Q: What does r²SCAN+rVV10 give for AgSnTeSe4 (Imma)?
A: The density of states at the Fermi level with spin-orbit coupling is 0.36 per eV per atom.

Q: What does r²SCAN+rVV10 give for a-Si20.8Ca13.5La4.2O61.5 (remark: a learned potential made the glass)?
A: The dens. is 3.24 g/cm³.

Q: What does HSE06 give for Mg2PbZnTe4 (Pm) (+1.5% uniaxial strain along [100], other dimensions held)?
A: The calculated E_gap is 1.26 eV.

Q: What does r2SCAN give for a neutral missing niobium atom in A15 Nb3Ga (Nb-rich limit)?
A: The E_f is 1.76 eV.

When CdO (Fm-3m) is measured, the volume is 12.94 Å³/atom (diffraction).
Q: What does PBEsol give for cadmium monoxide (CdO) (Fm-3m)?
A: The mean atomic volume is 13.0 A^3/atom.

Task: estimate the r2SCAN result for YIrAl (Pnma).
Answer: average on-site IFC (Y) 114 N/m, average on-site IFC (Ir) 120 N/m and average on-site IFC (Al) 113 N/m

Task: estimate the r2SCAN result for CaMgTe2 (P4/mmm).
Answer: mass per unit volume 4.466 g/cm³, average nearest-neighbor distance 3.095 angstrom, average distance from Ca to its 6 nearest neighbors 3.097 angstrom and average distance from Mg to its 6 nearest neighbors 3.097 angstrom

Q: What does HSE06 give for C20H20Cl2MnN4O2 (P-1)?
A: The calculated E_gap is 2.76 eV.

Task: estimate the r²SCAN+rVV10 result for amorphous germanium-tellurium-selenium (22 at.% Ge, 63 at.% Te and 15 at.% Se) (remark: a learned potential made the glass).
Answer: mass density ρm 5.274 g/cm³, Young modulus 19.312 GPa, average coordination number 2.543, avg. bond length 2.643 angstrom and formation energy E_f 0.021 eV per atom

Task: estimate the EAM (force field) result for L12 TiPd3 (Pm-3m) (remark: without LO-TO splitting).
Answer: highest phonon wavenumber at q = 0 (without LO–TO splitting) 249 1/cm

Q: What does G0W0+BSE give for ZrAs2O6F2 (P-3m1) (uniaxial strain ∥ [0001]: +2.4%)?
A: The exciton binding energy (lowest direct state) is 1.355 eV, the energy of the first bright exciton is 6.573 eV and the refractive index at 589 nm including excitonic effects is 1.683.

Task: estimate the PBEsol result for La2ZnPtO6 (P21/c).
Answer: Debye temperature from elastic constants 349.5 K